DFT results

r2SCAN and PBEsol+U run on orthorhombic Bi1 Cl1 Mn1 S2 (Pnma) finished: high-frequency relative permittivity = 8.05, ionic contribution to the dielectric constant = 18.3, real part of the refractive index = 2.84, double refraction = 0.396, sub-bandgap reflectance = 0.229, electronic contribution to the polarizability = 18.9 Å³ per formula unit
DFT-HSE06 run on monoclinic Bi2 O7 Y2 (Cm) finished: high-frequency relative permittivity = 4.67, real part of the refractive index = 2.16, double refraction = 0.107, sub-bandgap reflectance = 0.135, electronic contribution to the polarizability = 20.8 Å³ per formula unit
DFT-HSE06 run on 6H-Ba3ErRu2O9 finished: high-frequency relative permittivity = 5.62, real part of the refractive index = 2.37, double refraction = 0.521, sub-bandgap reflectance = 0.165, electronic contribution to the polarizability = 31.3 Å³ per formula unit
DFT-r2SCAN run on hexagonal B9 Ba3 In1 O18 (P63/m) (remark: has imaginary modes) finished: high-frequency relative permittivity = 2.88, real part of the refractive index = 1.70, double refraction = 0.111, sub-bandgap reflectance = 0.067, electronic contribution to the polarizability = 33.8 Å³ per formula unit, highest longitudinal-optic (LO) polar mode frequency = 1526 cm⁻¹
DFT-r2SCAN run on cubic Ir1 Mn1 Si1 Ti1 (F-43m) finished: high-frequency relative permittivity = 23.9, ionic contribution to the dielectric constant = 25.5, real part of the refractive index = 4.89, double refraction = 0.000, sub-bandgap reflectance = 0.436, electronic contribution to the polarizability = 10.7 Å³ per formula unit
r2SCAN+rVV10 and PBEsol+U run on orthorhombic Cs2 Pt3 S6 U1 (Fmmm) finished: high-frequency relative permittivity = 6.89, ionic contribution to the dielectric constant = 4.93, real part of the refractive index = 2.62, double refraction = 0.694, sub-bandgap reflectance = 0.201, electronic contribution to the polarizability = 49.3 Å³ per formula unit
DFT-r2SCAN run on orthorhombic N1 Nb1 O2 Sr1 (Ima2) (remark: has imaginary modes) finished: high-frequency relative permittivity = 8.19, real part of the refractive index = 2.86, double refraction = 1.036, sub-bandgap reflectance = 0.233, electronic contribution to the polarizability = 11.1 Å³ per formula unit, highest longitudinal-optic (LO) polar mode frequency = 976 cm⁻¹
r2SCAN+U and HSE06 run on orthorhombic F5 Fe1 Ga1 (Immm) (remark: has imaginary modes) finished: high-frequency relative permittivity = 2.18, ionic contribution to the dielectric constant = 5.77, real part of the refractive index = 1.48, double refraction = 0.012, sub-bandgap reflectance = 0.037, electronic contribution to the polarizability = 5.98 Å³ per formula unit
DFT-HSE06 run on orthorhombic Bi2 O9 W2 (Pbcn) finished: high-frequency relative permittivity = 5.23, real part of the refractive index = 2.29, double refraction = 0.103, sub-bandgap reflectance = 0.153, electronic contribution to the polarizability = 24.7 Å³ per formula unit
DFT-HSE06 run on orthorhombic Cu2 K1 Nb1 Se4 (Ama2) finished: high-frequency relative permittivity = 5.51, real part of the refractive index = 2.35, double refraction = 0.193, sub-bandgap reflectance = 0.162, electronic contribution to the polarizability = 29.0 Å³ per formula unit
B3LYP run on C (Fd-3m) finished: high-frequency relative permittivity = 5.51; vs measured: electronic permittivity = 5.7
r2SCANh run on monoclinic ordered In0.25Ga0.75N (Cm) finished: high-frequency relative permittivity = 5.63, lowest optical phonon frequency at Γ = 111 cm⁻¹, maximum zone-center phonon frequency with LO-TO splitting = 732 cm⁻¹
DFT-HSE06 run on orthorhombic La1 S3 Y1 (Pnma) finished: high-frequency relative permittivity = 5.89, real part of the refractive index = 2.43, double refraction = 0.072, sub-bandgap reflectance = 0.173, electronic contribution to the polarizability = 18.5 Å³ per formula unit
DFT-r2SCAN run on rhombohedral F6 Pd1 Sr1 (R-3) finished: high-frequency relative permittivity = 2.53, ionic contribution to the dielectric constant = 2.91, real part of the refractive index = 1.59, double refraction = 0.023, sub-bandgap reflectance = 0.052, electronic contribution to the polarizability = 9.79 Å³ per formula unit
r2SCAN+rVV10 and PBEsol run on rhombohedral Gd1 Rb1 Se2 (R-3m) finished: high-frequency relative permittivity = 5.81, ionic contribution to the dielectric constant = 6.30, real part of the refractive index = 2.41, double refraction = 0.375, sub-bandgap reflectance = 0.171, electronic contribution to the polarizability = 18.1 Å³ per formula unit
r2SCAN and r2SCAN+rVV10 run on BaTeSe3 (Pnma) finished: high-frequency relative permittivity = 8.04, real part of the refractive index = 2.83, double refraction = 0.135, sub-bandgap reflectance = 0.229, electronic contribution to the polarizability = 26.1 Å³ per formula unit, highest longitudinal-optic (LO) polar mode frequency = 238 cm⁻¹
DFT-HSE06 run on rhombohedral Ba3 Ir1 Na1 O6 (R-3c) finished: high-frequency relative permittivity = 4.40, real part of the refractive index = 2.10, double refraction = 0.056, sub-bandgap reflectance = 0.126, electronic contribution to the polarizability = 22.4 Å³ per formula unit
DFT-HSE06 run on rhombohedral Ag3 F7 Ti1 (R3m) finished: high-frequency relative permittivity = 3.05, real part of the refractive index = 1.75, double refraction = 0.034, sub-bandgap reflectance = 0.074, electronic contribution to the polarizability = 14.1 Å³ per formula unit
r2SCAN+U+rVV10 shifted to the HSE06 gap run on CrBr2F2 (Cmmm) finished: high-frequency relative permittivity = 26.0, static electronic birefringence = 6.709, double refraction for 589 nm light = 1.829, photon energy hν at the 1 per micron onset of direct absorption = 1.07 eV, theoretical blueshift of the absorption onset from the bandgap = 0.05 eV
r2SCAN+U and HSE06 run on monoclinic Mn1 O8 V3 Zn2 (C2/m) (remark: has imaginary modes) finished: high-frequency relative permittivity = 4.65, real part of the refractive index = 2.16, double refraction = 0.116, sub-bandgap reflectance = 0.134, electronic contribution to the polarizability = 19.6 Å³ per formula unit, highest longitudinal-optic (LO) polar mode frequency = 718 cm⁻¹
DFT-r2SCAN run on tetragonal Al4 Ba3 F4 O16 Sr9 (P422) finished: high-frequency relative permittivity = 3.28, ionic contribution to the dielectric constant = 11.4, real part of the refractive index = 1.81, double refraction = 0.019, sub-bandgap reflectance = 0.083, electronic contribution to the polarizability = 54.3 Å³ per formula unit
DFT-r2SCAN run on trigonal Ba1 O3 Sr2 (P-3m1) finished: high-frequency relative permittivity = 3.68, ionic contribution to the dielectric constant = 20.7, real part of the refractive index = 1.92, double refraction = 0.002, sub-bandgap reflectance = 0.099, electronic contribution to the polarizability = 12.5 Å³ per formula unit
DFT-HSE06 run on Ba3CoMn2O9 (C2/m) finished: high-frequency relative permittivity = 5.43, real part of the refractive index = 2.33, double refraction = 0.402, sub-bandgap reflectance = 0.160, electronic contribution to the polarizability = 27.5 Å³ per formula unit
r2SCAN+U and HSE06 run on BaMnF5 (P212121) finished: high-frequency relative permittivity = 2.45, ionic contribution to the dielectric constant = 6.37, real part of the refractive index = 1.57, double refraction = 0.030, sub-bandgap reflectance = 0.049, electronic contribution to the polarizability = 7.76 Å³ per formula unit